We ran PET-OMat-S (machine-learned potential) on ZrCu2Ga [Fm-3m, #225] and found that its V/N is 15.1 Å3/atom.

We ran r2SCAN on HfNb5C4 [C2/m, #12] and found that its plasma frequency is 3.01 eV, its rms band velocity at the Fermi level is 3.58 ×10⁵ m/s, its product of electrical resistivity ρ and carrier mean free path λ is 21.7 ×10⁻¹⁶ Ω m², its minimum plasma energy ħω_p is 2.22 eV, its plasma frequency along the direction where it is highest is 3.48 eV and its ρλ along the most favorable axis is 16.8 ×10⁻¹⁶ Ω m².

When the Li13InNb14O28 (0001) surface [R3, #146] is calculated with r2SCAN (remark: may be polar), the E_surf is 1.07 J m-2.

When MnNi9Sb2 [P4/mmm] is calculated with r2SCAN, the net magnetic moment μ is 0.51 μ_B/atom.

We ran PBEsol+DMFT on rhenium at the titanium position in γ′-TiCo3 (on 1 of 8 sublattice sites) and found that its largest long-lived d-shell local moment in the paramagnetic state is 0.332 Bohr magnetons and its instantaneous d-shell moment (maximum over sites) is 1.613 Bohr magnetons.

When Mn2CoMoO6 [R3] is calculated with r²SCAN-L (remark: doubtful), the calculated E_gap is 0.00 eV.

We ran r2SCAN on La3Fe2Si7 [Cmmm, #65] and found that its ρλ product along the least favorable axis is 59.9 ×10⁻¹⁶ Ω m².

When CuGa [C2/m, #12] is calculated with r2SCAN, the reflectance at 450 nm is 68 %, the reflectance at 550 nm is 66 %, the reflectance at 633 nm is 69 % and the reflectance at 650 nm is 69 %.

We ran HSE06, corrected for spin-orbit coupling on marcasite-type OsSb2 and found that its calculated minimum direct energy gap is 1.42 eV.

We ran SevenNet-l3i5 (machine-learned potential) on HgCu8 [I4/mmm] (remark: without LO-TO splitting) and found that its highest Γ-point phonon frequency is 218 cm⁻¹.

We ran r2SCAN on Li4NbV2Mo5N12 [P321, #150] and found that its mass per unit volume is 6.52 g/cm³, its formation energy with respect to competing phases is 17 meV atom⁻¹, its E_coh per atom is 5.45 eV per atom and its Fermi-level density of states is 0.15 per eV per atom.

When Sc4PtAu2Zn [R-3m, #166] is calculated with r2SCAN, the shear modulus is 41.7 GPa, the Young's modulus is 111 GPa, the Poisson's ratio ν is 0.33, the mass per unit volume is 9.22 g/cm³, the incompressibility K is 112 GPa and the AU is 0.41.

When Zr4Fe [I4/m, #87] is calculated with r2SCAN, the V/N is 20.5 Å3/atom.

We ran r2SCAN on TiAuIn [F-43m, #216] (under biaxial strain of +3% in the (001) plane, other dimensions fixed) and found that its calculated min. direct gap is 0.765 eV.

When Bi2O2Se [I4/mmm, #139] is calculated with r²SCAN shifted to the HSE06 gap with spin–orbit coupling, the no(589 nm) is 4.55 and the refractive index along the c axis at 589 nm is 3.77.

We ran r2SCAN on LaNb7O19 [P321, #150] and found that its static dielectric constant κ is 72.6.

We ran r2SCAN on CsAlSiO4 [Pna21] and found that its formation energy per atom is -3.04 eV per atom.

When W3N [R-3c, #167] is calculated with r2SCAN, the formation energy per atom is -0.04 eV per atom.

We ran r2SCAN on La2MgIr4Sn3 [P-4m2, #115] and found that its λ_dip (reflectance) is 670 nm and its dip reflectance is 47 %.

We ran r²SCAN+U on Bi12MnO20 [C2] and found that its V/N is 16.1 Å3/atom. When Bi12MnO20 (I23) is measured, the volume is 16.22 Å³/atom (293 K, diffraction).

We ran r2SCAN on Hf4C3O [Pm-3m, #221] and found that its shear modulus is 192 GPa and its Young's modulus is 459 GPa.

We ran r²SCAN with spin–orbit coupling on mobile electrons in LaCuTeS [P2_1/c, #14] (remark: The undoped crystal's own electrons and holes change the coefficient by 10 μV/K or more up to 10¹⁸ per cm³ at 600 K and up to 10¹⁹ at 900 K, and the second set's often at heavier doping and lower temperature too. Those values hang on the gap, and on giving electrons and holes the same relaxation time. r2SCAN usually makes a gap too narrow. HSE06 gives these bands a gap of 0.87 eV) and found that its highest power factor normalised by the relaxation time at 300 K is 4.2 ×10¹⁰ W/(m K² s), its highest power factor normalised by the relaxation time at 600 K is 11 ×10¹⁰ W/(m K² s) and its highest power factor normalised by the relaxation time at 900 K is 18 ×10¹⁰ W/(m K² s).

We ran r2SCAN on Ti2VSe4 [C2/m, #12] and found that its Vzz at the Ti nucleus is 3.32 ×10²¹ V/m², its ηQ(Ti) is 0.98, its magnitude of e²qQ/h at the Ti site is 19.8 MHz, its highest nuclear quadrupole resonance frequency of titanium is 3.81 MHz, its Vzz at the V nucleus is -0.56 ×10²¹ V/m² and its ηQ(V) is 0.21.

When Y2AgAu2 [P4/mbm, #127] is calculated with r2SCAN, the avg. Bader charge (Y) is 1.78 e, the avg. Bader charge (Ag) is -0.49 e and the avg. Bader charge (Au) is -1.53 e.